ThO₂ (Fm3̄m, no. 225)
functional: HSE
theoretical bandgap energy: 6.13 eV
measured: band gap = 6.0 eV (fluorite)

Ga₃Al₃Sb₂PAs₃ (Cm, no. 8), ε_[100] = -1.5%, uniaxial
functional: evGW0@PBEsol
theoretical bandgap energy: 1.20 eV